CuAuCl4 (space group C2/c) / r2SCAN+rVV10 / atomic volume: 25.1 Å³ per atom
ordered CdS0.2Te0.8 (space group R3m, No. 160), ε_[1-100] = -1.6%, uniaxial / Stillinger-Weber (force field) / atomic volume: 31.8 Å³ per atom
MgCu2SiS4 (space group I-42m, No. 121) / PBEsol / atomic volume: 18.3 Å³ per atom; vs expt.: MgCu2SiS4 (Pmn21): volume = 18.83 Å³/atom (293 K, diffraction)
Ba3Sc4O9 (space group R-3m, No. 166) / r²SCAN / atomic volume: 14.4 Å³ per atom
Zr8C3N2 (space group C2/m) / r²SCAN / atomic volume: 15.7 Å³ per atom
TaSiSb (space group P4/nmm, No. 129) / r²SCAN / atomic volume: 18.2 Å³ per atom
Ge10Si7 (space group R-3m, No. 166) / HSE06 / atomic volume: 24.9 Å³ per atom
Rb2ZnSnTe4 (space group I-42m), -0.5% uniaxial strain along [001] / HSE06 / atomic volume: 36.2 Å³ per atom
GdHoCu2O4 (space group P-3m1, No. 164) / r²SCAN / atomic volume: 15.5 Å³ per atom
SrThCl6 (space group R-3, No. 148) / SG4 / atomic volume: 34.6 Å³ per atom
Au3AsSe4 (space group I-42m, No. 121) / PBEsol / atomic volume: 25.1 Å³ per atom
Fe3TaSe5 (space group P3m1, No. 156) / r2SCAN+rVV10 / atomic volume: 21.0 Å³ per atom
CaMgSi2O6 (space group C2/c) / r²SCAN / atomic volume: 12.5 Å³ per atom; vs expt.: volume = 10.98 Å³/atom (diffraction)
Ca2MgSbBi (space group Cmc21) / r²SCAN / atomic volume: 30.7 Å³ per atom
ScHfCu2Sn2 (space group P3m1) / r²SCAN / atomic volume: 18.7 Å³ per atom
Sc3Co2Ge3 (space group Cmcm) / r2SCAN+rVV10 / atomic volume: 16.3 Å³ per atom; vs expt.: volume = 16.76 Å³/atom (diffraction)
Cu2MnTi3Se8 (space group R-3m) / r²SCAN / atomic volume: 20.9 Å³ per atom
C16H4I4N4 (space group P-1, No. 2) / r2SCAN+D3(BJ)-ATM / atomic volume: 15.2 Å³ per atom
Pd4Cu5As (space group C2/m, No. 12) / r²SCAN / atomic volume: 13.3 Å³ per atom
YGa3O6 (space group P21/c, No. 14) / r²SCAN / atomic volume: 11.9 Å³ per atom
Ba2AlSbTe5 (space group Cmc21) / r2SCAN+rVV10 / atomic volume: 35.5 Å³ per atom
Cs2YScSe4 (space group P-3m1, No. 164) / r2SCAN+rVV10 / atomic volume: 30.3 Å³ per atom
Lu3NiGa5 (space group P-62m, No. 189) / r²SCAN / atomic volume: 17.9 Å³ per atom
TaMo2Te4Se2 (space group R3m, No. 160) / r2SCAN+rVV10 / atomic volume: 24.5 Å³ per atom
FeCo3B4 (space group Pm) / r²SCAN / atomic volume: 7.7 Å³ per atom
Nd2Co2Al (space group Immm, No. 71) / PET-OMat-S (machine-learned potential) (remark: doubtful: it relaxed to a cell whose proportions differ from the given one's by over 8%) / atomic volume: 20.0 Å³ per atom
Pd5Ag2 (space group C2/c) / PET-OMat-S (machine-learned potential) / atomic volume: 16.0 Å³ per atom
Sc3Co4P4 (space group Immm, No. 71) / r²SCAN / atomic volume: 13.1 Å³ per atom
B13N2 (space group R-3m) / PBEsol / atomic volume: 7.1 Å³ per atom; vs expt.: volume = 7.00 Å³/atom (297 K, diffraction)
AuIr2S4 (space group Fd-3m) / r²SCAN / atomic volume: 18.2 Å³ per atom
KMnCl3 (space group P4/mbm, No. 127) / PET-OMat-S (machine-learned potential) (remark: not the ground state) / atomic volume: 25.4 Å³ per atom
Sc2C (space group P-3m1) / r²SCAN / atomic volume: 18.1 Å³ per atom